Measured properties

[experimental] Sr5P3O12F (P63/m, Z = 2, diffraction): volume of the conventional unit cell = 590.1 Å³
[experimental] CsAgO (I4/mmm, Z = 8, diffraction): volume of the conventional unit cell = 647.1 Å³
[experimental] KLaCO4 (Pcca, 28 atoms per cell, diffraction): volume of the conventional unit cell = 399.4 Å³
[experimental] GaNi3 (ordered Cu3Au type, Pm-3m, Z = 1): volume of the conventional unit cell = 45.97 Å³
[experimental] TmPO4 (I41/amd, 24 atoms per cell, diffraction): volume of the conventional unit cell = 278.9 Å³
[experimental] H2C2N (Pna21, 40 atoms per cell, 240 K, diffraction): volume of the conventional unit cell = 418.9 Å³
[experimental] Ba2FeUO6 (Fm-3m, 40 atoms per cell, experimental value quoted from Galasso): volume of the conventional unit cell = 574.3 Å³
[experimental] LiGeBO4 (Fmm2, 28 atoms per cell, diffraction): volume of the conventional unit cell = 279.2 Å³